First-principles data

## CsCl-type PdAl
r2SCAN results
mean linear thermal expansion coefficient at 300 K: 12.77 10⁻⁶/K
mean Grüneisen parameter at 300 K: 2.445
heat capacity at constant pressure at 300 K: 47.90 J/(mol K)
entropy at 298.15 K: 64.48 J/(mol K)

## LiYZn₂Ge₂ (P3̄m1)
r2SCAN results
energy above hull: 0.0 meV/atom
cohesive energy: 3.28 eV/atom
states at Fermi level: 0.14 per eV per atom
unenhanced Sommerfeld coefficient: 1.92 mJ/(mol K²)
density: 5.85 g/cm³

## PtAl₂ (Pt → Fe substitution at 2 of 7 Pt sites)
r2SCAN results
remark: it fails the test of stability
volume change on forming from the elements: 9.71 %
heat of formation: -0.666 eV/atom
energy above competing phases: 0.076 eV/atom

## CsTi₂OTe₂ (P4/mmm)
r2SCAN+rVV10 results
energy above hull: 0.0 meV/atom
cohesive energy: 4.80 eV/atom
states at Fermi level: 0.30 per eV per atom
unenhanced Sommerfeld coefficient: 4.20 mJ/(mol K²)
density: 5.50 g/cm³
formation energy with spin-orbit coupling: -1.715 eV/atom

## Rh₃Co₄Ti (Pmm2)
PBEsol+DMFT results
electronic heat capacity coefficient γ: 74.808 mJ/(mol K²)

## Ti₃Co₅Al₂ (P4/mmm)
PBEsol+DMFT results
electronic heat capacity coefficient γ: 40.14 mJ/(mol K²)

## GeTa₂Te₆ (P1)
PET-MAD, harmonic, at constant volume, on a structure that the potential relaxed and DFT didn't results
harmonic heat capacity at 298 K by a learned potential: 217.8 J/(mol K)

## amorphous Ni55Mo45
r2SCAN results
remark: a learned potential made the glass
states at Fermi level: 0.95 per eV per atom
bare Sommerfeld coefficient: 2.6 ×10⁻⁴ k_B/K per atom

## Ti₂WP₂ (P4/mbm)
PBEsol+DMFT results
electronic heat capacity coefficient γ: 7.730 mJ/(mol K²)

## Zr₂RhIn (P4/mmm)
r2SCAN results
energy above hull: 96 meV/atom
cohesive energy: 5.38 eV/atom
states at Fermi level: 0.73 per eV per atom
unenhanced Sommerfeld coefficient: 6.92 mJ/(mol K²)
density: 8.38 g/cm³

## FePd14Al (P4/mmm)
r2SCAN results
energy above hull: 22 meV/atom
cohesive energy: 4.31 eV/atom
states at Fermi level: 0.95 per eV per atom
unenhanced Sommerfeld coefficient: 36.0 mJ/(mol K²)
density: 11.11 g/cm³

## BeGeSb₂ (I4̄2d)
PET-OMAD-S (machine-learned potential) results
lowest optical phonon at the zone centre (negative if imaginary): 68.07 cm⁻¹
mean linear thermal expansion coefficient at 300 K: 7.399 10⁻⁶/K
mean Grüneisen parameter at 300 K: 0.813
heat capacity at constant pressure at 300 K: 88.76 J/(mol K)
entropy at 298.15 K: 129.32 J/(mol K)

## ScRhZn11 (C2/m)
r2SCAN results
energy above hull: 43 meV/atom
cohesive energy: 2.22 eV/atom
states at Fermi level: 0.34 per eV per atom
unenhanced Sommerfeld coefficient: 10.3 mJ/(mol K²)
density: 7.50 g/cm³

## Mg₅Pd₁₀Si₁₆ (F4̄3m)
r2SCAN results
vibrational entropy (50 K): 53 J/(mol K)
vibrational entropy (100 K): 226 J/(mol K)
vibrational entropy (200 K): 570 J/(mol K)
vibrational entropy (298 K): 831 J/(mol K)
vibrational entropy (600 K): 1339 J/(mol K)
vibrational entropy (1000 K): 1724 J/(mol K)

## PdAsO₄ (I4₁md), (1 1 0)-oriented surface, d_slab = 6.9 Å
PBEsol+DMFT results
electronic heat capacity coefficient γ: 25.644 mJ/(mol K²)

## TaCo₅ (Cmmm)
PBEsol+DMFT results
electronic heat capacity coefficient γ: 56.262 mJ/(mol K²)

## Ni₄AlSi₃ (Pm)
r2SCAN+DMFT at 600 K with a fixed double counting results
magnetic ions' share of the states at the poorer edge of the gap by DMFT, taken as 0 if there is no gap or a wide band sets it: 0.00 %
electronic heat capacity coefficient by DMFT: 4.0 mJ/(mol K²)

## Mg2Au3Ga (P-3m1)
r2SCAN results
energy above hull: 47 meV/atom
cohesive energy: 3.20 eV/atom
states at Fermi level: 0.25 per eV per atom
unenhanced Sommerfeld coefficient: 3.60 mJ/(mol K²)
density: 11.43 g/cm³
formation energy with spin-orbit coupling: -0.452 eV/atom

## CdTe (P6422)
r2SCAN+rVV10 results
isochoric heat capacity (50 K): 28.2 J/(mol K)
isochoric heat capacity (100 K): 41.6 J/(mol K)
isochoric heat capacity (200 K): 47.6 J/(mol K)
isochoric heat capacity (298 K): 48.8 J/(mol K)
isochoric heat capacity (600 K): 49.6 J/(mol K)
isochoric heat capacity (1000 K): 49.8 J/(mol K)
experiment: CdTe (cubic, F-43m): heat capacity 49.2 J/(mol K) (300 K)

## Ta₂Co₃Cu (R3̄m)
PBEsol+DMFT results
electronic heat capacity coefficient γ: 14.352 mJ/(mol K²)

## Sr₂CePaP₄ (P2/m)
r2SCAN+rVV10 results
energy above hull: 11 meV/atom
cohesive energy: 5.17 eV/atom
states at Fermi level: 0.41 per eV per atom
unenhanced Sommerfeld coefficient: 7.68 mJ/(mol K²)
density: 5.27 g/cm³
formation energy with spin-orbit coupling: -1.516 eV/atom

## V₁₂Ga₃Sn (Pmmm)
r2SCAN results
energy above hull: 44 meV/atom
cohesive energy: 4.44 eV/atom
states at Fermi level: 0.96 per eV per atom
unenhanced Sommerfeld coefficient: 36.2 mJ/(mol K²)
density: 6.88 g/cm³
formation energy with spin-orbit coupling: -0.201 eV/atom

## MoFeB (Pmma)
r2SCAN results
energy above hull: 61 meV/atom
cohesive energy: 5.81 eV/atom
states at Fermi level: 0.36 per eV per atom
unenhanced Sommerfeld coefficient: 2.58 mJ/(mol K²)
density: 8.55 g/cm³

## SrTi₂As₂O (P4/mmm)
r2SCAN results
energy above hull: 31 meV/atom
cohesive energy: 5.05 eV/atom
states at Fermi level: 0.24 per eV per atom
unenhanced Sommerfeld coefficient: 3.42 mJ/(mol K²)
density: 5.05 g/cm³

## Pd₂InGa (P4/mmm)
r2SCAN results
energy above hull: 49 meV/atom
cohesive energy: 3.93 eV/atom
states at Fermi level: 0.36 per eV per atom
unenhanced Sommerfeld coefficient: 3.36 mJ/(mol K²)
density: 10.31 g/cm³

## monoclinic double perovskite strontium yttrium niobate (Sr2YNbO6)
r2SCAN results
isochoric heat capacity (50 K): 39 J/(mol K)
isochoric heat capacity (100 K): 99 J/(mol K)
isochoric heat capacity (200 K): 171 J/(mol K)
isochoric heat capacity (298 K): 204 J/(mol K)
isochoric heat capacity (600 K): 236 J/(mol K)
isochoric heat capacity (1000 K): 244 J/(mol K)

## Ce₂Zn₅Pb (Cmcm)
r2SCAN results
energy above hull: 0.0 meV/atom
cohesive energy: 2.69 eV/atom
states at Fermi level: 0.55 per eV per atom
unenhanced Sommerfeld coefficient: 10.32 mJ/(mol K²)
density: 7.94 g/cm³
formation energy with spin-orbit coupling: -0.430 eV/atom

## LaIr₂B₂ (Fddd)
r2SCAN results
energy above hull: 0.0 meV/atom
cohesive energy: 6.96 eV/atom
states at Fermi level: 0.41 per eV per atom
unenhanced Sommerfeld coefficient: 4.80 mJ/(mol K²)
density: 11.8 g/cm³
formation energy with spin-orbit coupling: -0.837 eV/atom

## Rb₂Mn₂US₆ (C2/m)
r2SCAN+rVV10 results
energy above hull: 30 meV/atom
cohesive energy: 4.36 eV/atom
states at Fermi level: 0.15 per eV per atom
unenhanced Sommerfeld coefficient: 4.0 mJ/(mol K²)
density: 4.20 g/cm³
formation energy with spin-orbit coupling: -1.368 eV/atom

## CaCo₂Ga₅ (Immm)
r2SCAN results
energy above hull: 78 meV/atom
cohesive energy: 3.49 eV/atom
states at Fermi level: 0.57 per eV per atom
unenhanced Sommerfeld coefficient: 10.80 mJ/(mol K²)
density: 6.39 g/cm³

## NiPt (P4/nmm)
r2SCAN results
energy above hull: 70 meV/atom
cohesive energy: 5.23 eV/atom
states at Fermi level: 0.83 per eV per atom
unenhanced Sommerfeld coefficient: 3.92 mJ/(mol K²)
density: 16.14 g/cm³
formation energy with spin-orbit coupling: -0.055 eV/atom
experiment: NiPt (P4/mmm): formation enthalpy -19 kJ/mol (298 K, calorimetry); Pt0.5Ni0.5 (alloy, disordered fcc, Fm-3m): Sommerfeld coefficient 12.81 mJ/(mol K²) (polycrystal, disordered, low-temperature specific heat)

## LiSc₃I₈ (R3̄m)
r2SCAN+rVV10 results
energy above hull: 1 meV/atom
cohesive energy: 3.53 eV/atom
states at Fermi level: 0.26 per eV per atom
unenhanced Sommerfeld coefficient: 7.3 mJ/(mol K²)
density: 4.70 g/cm³
formation energy with spin-orbit coupling: -1.356 eV/atom